Calculations on CsKIn2O2 (Cm) with r²SCAN+D3(BJ) yield a theoretical bandgap energy of 1.04 eV.

Calculations on V2PtN (Cmcm) with DFT (r2SCAN) yield a theoretical bandgap energy of 0.00 eV.

Calculations on HgCr2Se3S (Imm2) with hybrid DFT (HSE06) yield a theoretical bandgap energy of 0.54 eV.

Calculations on MgMnSiO5 (P-1) with hybrid DFT (HSE06) yield a theoretical bandgap energy of 3.22 eV.

Calculations on LaAmCl4 (C2/c) with hybrid DFT (HSE06) (remark: HSE06's gap comes out well under the semilocal one, so its electrons may have settled in another state) yield a theoretical bandgap energy of 0.00 eV.

Calculations on MgYAl (P-62m) with hybrid DFT (HSE06) yield a theoretical bandgap energy of 0.00 eV.

Calculations on Cu3CdTi4O12 (Im-3) with r²SCAN+U yield a theoretical bandgap energy of 1.90 eV.

Calculations on post-perovskite MgGeO3 (Cmcm) (-1% biaxial strain in the (100) plane) with GLLB-SC yield a theoretical bandgap energy of 5.41 eV. Measurements on unstrained MgGeO3 (Pbca) find an optical gap of 5.68 eV (polycrystal, 295 K, diffuse reflectance).

Calculations on Ba2Eu3Si7 (P-62m) with DFT (r2SCAN) yield a theoretical bandgap energy of 0.00 eV.

Calculations on Cs2FeGaS4 (C2) with hybrid DFT (HSE06) yield a theoretical bandgap energy of 2.95 eV.

Calculations on AuZn15 (P-6m2) with DFT (r2SCAN) yield a theoretical bandgap energy of 0.00 eV.

With B3LYP, we obtain for scheelite-type CaMoO4 (I41/a) a theoretical bandgap energy of 5.29 eV. Measurements on CaMoO4 (I41/a) find a band gap of 4.76 eV (single crystal, optical absorption edge).

Calculations on a random alloy of VMo0.25P0.75O5 (P4/n) with hybrid DFT (HSE06) yield a theoretical bandgap energy of 1.66 eV.

Calculations on 2H-ScCuO2 (P63/mmc) (sheared by +2.4% between the [1-100] and [11-20] axes) with hybrid DFT (HSE06) yield a theoretical bandgap energy of 3.67 eV. In the lab, unstrained ScCuO2 (phase not stated) shows a band gap of 3.5 eV.

Calculations on SnVSe2 (R-3m) with hybrid DFT (HSE06) yield a theoretical bandgap energy of 0.00 eV.

With hybrid DFT (HSE06), we obtain for CoV2O6 (C2/c) a theoretical bandgap energy of 3.19 eV.